Computed values

When Ni6PtSb in P-6m2 is calculated with r2SCAN + spin-orbit coupling, the orbital moment per Pt atom (M ∥ c) is 0.101 μB and the platinum orbital moment m_orb for S ∥ a is 0.108 μB.
When triclinic C28H24O4 in P-1 is calculated with r2SCAN+rVV10, the C–H nearest-neighbor distance is 1.08 Å, the C–O nearest-neighbor distance is 1.23 Å and the minimum C–C interatomic distance is 1.37 Å.
Experimentally, FeS2 (Pnnm) has a volume of 13.61 Å³/atom (diffraction). When marcasite FeS2 in Pnnm is calculated with r2SCAN, the V/N is 13 A^3/atom.
When LiAc2NbO6 in P21/c is calculated with r2SCAN, the b-axis hole mass mh,b is 4.2 m_0, the m* of holes at 15° from the c-axis is 4.3 m_0 and the hole eff. mass (15° from bc-plane normal) is 5.6 m_0.
We ran HSE06 on hexagonal Y3CoAl3Si2 in P-62m and found that its lowest optical-branch frequency at the BZ center (negative for an imaginary mode) is 141.1 1/cm.
When rhombohedral Mg2Co3CuO8 in R3m is calculated with r2SCAN, the a is 5.703 Å and the unit-cell parameter c is 14.29 Å.
We ran r2SCAN on orthorhombic Pd3B in Imm2 and found that its electric field gradient Vzz at B is -0.33 ×10²¹ V/m², its ηQ(B) is 0.12, its absolute value of eQV_zz/h at the boron nucleus is 0.324 MHz and its B NQR frequency ν_NQR (highest line) is 0.163 MHz.
When orthorhombic MnPd3Pt2 in Cmmm is calculated with r2SCAN, the C44 is 83.1 GPa, the C55 is 101 GPa and the C66 is 99.2 GPa.
When Nb2Mn3Ru in C2/m is calculated with r2SCAN, the Nb 4d projected DOS at the Fermi level (states/eV per Nb atom) is 1.36, the Mn 3d projected DOS at the Fermi level (states/eV per Mn atom) is 0.71 and the Ru 4d projected DOS at the Fermi level (states/eV per Ru atom) is 0.59.
When trigonal MnScAsO6 in P312 (temperature: 300) is calculated with r2SCAN+U, the Γ_4ph/Γ_total of heat-carrying phonons at 300 K (r2SCAN+U, BTE) is 3.0 % and the r2SCAN+U BTE phonon MFP at 50% thermal conductivity accumulation at 300 K is 46.3 nm.
We ran r2SCAN+rVV10 on rhombohedral Bi3Se2 in R-3m and found that its mass density is 8.69 g/cm³, its formation energy with respect to competing phases is 76 meV atom⁻¹, its crystal binding energy relative to isolated atoms is 2.83 eV atom⁻¹ and its total DOS at the Fermi energy is 0.53 per eV per atom.
When Ca2Pd2ZnGa in Ibam is calculated with r2SCAN, the real part of the dielectric constant at a wavelength of 633 nm is -8.5 and the imaginary relative permittivity (2nk) at 633 nm is 11.